formula & method & unit cell volume [Å³] \\
\hline
C10H11O2 (C2, 92 atoms per cell, 200 K, diffraction) & experiment & 873.1 \\
C3H6O4N2 (P21/c, Z = 4, 100 K, diffraction) & experiment & 555.8 \\
Sb2S3 (Pnma, 20 atoms per cell, diffraction) & experiment & 487.2 \\
ZrGa (α, MoB type, I41/amd, Z = 8) & experiment & 307.1 \\